Simulation summary

Calculations on HfCrAs2 (space group #164) with DFT-r2SCAN yield a volume of 18.5 Å³/atom.
With r²SCAN+rVV10, we obtain for Fd-3m Si(100) deposited on Fm-3m Li2O(111) a work of separation of 0.972 J/m², a shortest distance across of 1.70 Å and an interface dipole of 3.63 eV.
With r²SCAN+rVV10, we obtain for the Al5Sb3Te3 (100) surface (space group #25) a surface energy of 0.63 J/m2.
Calculations on the junction between Y0.5Bi0.5LuO3 and BaHf0.75Sn0.25O3, pseudomorphic on BaSnO3(001) with a dielectric-dependent hybrid+SOC (remark: this method failed a lab check: barrier for electrons) yield an electron barrier from the first layer into the second of 0.419 eV.
Calculations on Ag2Sn3Se6 (space group #12) with DFT-r2SCAN yield a permittivity at 633 nm (ε1) of 11 and a permittivity at 633 nm (ε2) of 11.
Calculations on 1T-zirconium ditelluride (space group #164) (uniaxial strain ε = +4.5% along [1-100]) with r²SCAN+D3(BJ) (remark: without LO-TO splitting) yield a top optical phonon of 209 cm-1.
Calculations on CoC2O4·4H2O (space group #2) with r²SCAN+U+rVV10 yield an energy above hull of 29 meV/atom and a density of 2.17 g/cm³.
Calculations on MgMnGe (space group #129) (double counting: following, bands: r2scan, kelvin: 600) with r²SCAN+DMFT at 600 K, paramagnetic yield a paramagnet's gap by DMFT of 0.0 eV, a paramagnet's largest lasting local moment along one axis by DMFT of 3.40 μB and a largest instantaneous local moment along one axis by DMFT of 3.63 μB.
With DFT-HSE06, we obtain for niobium oxynitride (space group #11) a calculated least direct gap of 2.66 eV and a calculated band gap with spin-orbit coupling of 2.44 eV. As measured, NbON (P21/c) has an optical gap of 2.1 eV (at an unstated temperature, on a film) and a band gap of 2.1 eV (film).
With r²SCAN+rVV10, we obtain for Sr5Ca5Sb6 (space group Amm2) a volume of 33.1 Å³/atom.
Calculations on Co2HfSi2 (space group #139) ((100) biaxial strain, ε = -0.75%) with CHGNet 0.3.0 (machine-learned potential) yield a volume of 13.3 Å³/atom.
Calculations on Ag4P2S7 (space group #15) with DFT-HSE06 yield a calculated least direct gap of 2.95 eV and a calculated band gap with spin-orbit coupling of 2.89 eV.